Computed values

Formula & Symmetry & Case & measured & Theory & Remark & Result \\
\hline
CaNiP2 & I-4m2 & - & - & r²SCAN & - & volume 17 Å³ per atom \\
tetragonal Y$_2$Pd$_4$Ga$_3$Al & No. 115 & - & - & r²SCAN & - & interband ε2 (0.5 eV) 106; interband ε2 (0.75 eV) 52; interband ε2 (1 eV) 34; interband ε2 (1.25 eV) 25; interband ε2 (1.5 eV) 16; interband ε2 (2 eV) 8.8 \\
hexagonal NaYO$_2$ & No. 194 & -2% uniaxial deformation along [11$\bar{2}$0] & - & HSE & - & calculated smallest direct gap 5.722 eV; energy relative to the unstrained cell 3.772 meV/atom; uniaxial stress, positive in tension -4.347 GPa \\
HfNb2Fe & Cmcm & - & - & r²SCAN & - & mean Bader basin volume (Hf) 15.9 Å³; mean Bader basin volume (Nb) 18.4 Å³; mean Bader basin volume (Fe) 16.7 Å³ \\
monoclinic HfTi$_2$NbN$_4$ & No. 10 & - & - & r²SCAN & - & interband ε2 (3 eV) 2.5; interband ε2 (5 eV) 5.3 \\
monoclinic SiSeS & No. 12 & - & - & r2SCAN+rVV10 & - & elastic constant (C46) 3.7 GPa \\
rhombohedral Mg$_3$Ga$_2$S$_6$ & No. 146 & - & - & r²SCAN & - & electron Frohlich coupling 1.08; electron polaron binding 46 meV; electron polaron mass 0.46 m_e; hole Frohlich coupling 2.87; hole polaron binding 124 meV; mean longitudinal polar phonon 41 meV \\
triclinic C$_{22}$H$_{13}$ClN$_2$ & No. 2 & - & - & r2SCAN+rVV10 & - & field gradient Vzz (Cl) 34.4 ×10²¹ V/m²; field gradient's asymmetry (Cl) 0.14; quadrupole coupling size (Cl) 67.9 MHz; highest NQR line (Cl) 34.0 MHz \\
rhombohedral BaNi$_3$ & No. 166 & ε = +2% along [0001], all other strain components zero & - & r²SCAN & - & density of states within about 0.2 eV of the Fermi level 0.837 states/eV per atom; mean Fermi velocity 3.123 10⁵ m/s; energy relative to the unstrained cell 3.043 meV/atom; uniaxial stress, positive in tension 2.495 GPa \\
BeSiP2 & I-42d & electrons & - & r2SCAN + spin-orbit coupling & - & highest power factor over relaxation time (300 K) 12 ×10¹⁰ W/(m K² s); highest power factor over relaxation time (600 K) 31 ×10¹⁰ W/(m K² s); highest power factor over relaxation time (900 K) 62 ×10¹⁰ W/(m K² s) \\
tetragonal Sr$_3$In$_2$F$_{12}$ & No. 127 & - & - & HSE & - & calculated least direct gap 7.15 eV; calculated band gap with spin-orbit coupling 7.12 eV \\
hexagonal CaCuAs & No. 194 & - & - & r2SCAN + spin-orbit coupling & The undoped crystal's own electrons and holes change the coefficient by 10 μV/K or more up to 10¹⁹ per cm³ at 300 K, up to 10¹⁹ at 600 K and up to 10²⁰ at 900 K, and the second set's often at heavier doping and lower temperature too. Those values hang on the gap, and on giving electrons and holes the same relaxation time. r2SCAN usually makes a gap too narrow. HSE06 gives these bands a gap of 0.48 eV & undoped Seebeck coefficient with scattering by density of states (300 K) 132 μV/K; undoped Seebeck coefficient with scattering by density of states (600 K) 110 μV/K; undoped Seebeck coefficient with scattering by density of states (900 K) 102 μV/K \\
AuCrF7 & P1 & - & - & r2SCAN+U+rVV10 & - & largest atomic moment 1.57 μB; magnetisation 0.00 T; lead of parallel spins over the best other order -20 meV per magnetic atom \\
rhombohedral CuGeAsS(11$\bar{2}$0) surface & No. 160 & d$_{slab}$ = 7.6 Å & - & DFT-LDA & - & surface electron affinity 4.8 eV \\
tetragonal Hf$_2$Zr$_3$Zn & No. 123 & - & - & r²SCAN & - & states at the Fermi level per eV per atom of its element (Hf 5d) 0.97; states at the Fermi level per eV per atom of its element (Zr 4d) 1.32; states at the Fermi level per eV per atom of its element (Zn 3d) 0.016 \\
tetragonal V$_2$Co$_2$Zn & No. 127 & - & - & r²SCAN & - & mean interband ε2 from 800 to 2500 nm 45 \\
hexagonal NbN & No. 189 & - & NbN (Fm-3m): volume = 10.52 Å³/atom (diffraction) & r²SCAN & - & volume 11 Å³ per atom \\
monoclinic Ca$_3$Ce$_2$TiAs$_6$ & No. 12 & - & - & r²SCAN & - & hole mass (along a) 0.81 m_e; hole mass (along b) 0.82 m_e; hole mass (normal to the ab plane) 1.3 m_e \\
orthorhombic C$_2$H$_3$Cl$_3$ & No. 62 & - & - & r2SCAN+rVV10 & - & formation energy -0.3 eV per atom \\
CaAg2F8 & P4/mcc & - & - & r2SCAN shifted to the HSE06 gap & - & onset of direct absorption at 1 per μm 3.86 eV; calculated onset above band gap 0.44 eV; onset of direct absorption at 10 per μm 4.80 eV; direct absorption at 589 nm 0.00 per μm; efficiency of an ideal solar cell 0.5 μm thick by direct absorption 0.2 % \\
TlRe3Se4Cl2 & P-1 & Cl vacancy, site 2i at 0.08 0.92 0.24 & - & DD-RSH-CAM & - & transition level above valence band (+1/0) 1.32 eV; transition level below conduction band (+1/0) 1.11 eV \\
triclinic CsFeSbF$_6$ & No. 1 & - & - & r2SCAN+U & - & formation energy -2.6 eV per atom \\
tetragonal Li$_2$CaCrO$_4$ & No. 121 & - & - & r2SCAN+U & - & distance to the next valence band of its spin 0.08 eV \\
B2 TiCo & No. 221 & - & shear modulus = 54 GPa, Young's modulus = 143 GPa, C11 = 203 GPa (rectangular parallelepiped resonance), C12 = 129 GPa (rectangular parallelepiped resonance) & vdW-DF-cx & - & isotropic shear modulus 61.0 GPa; isotropic Young's modulus 164 GPa; isotropic Poisson's ratio 0.345; elastic constant C11 250 GPa; elastic constant C12 140 GPa; elastic constant C13 140 GPa \\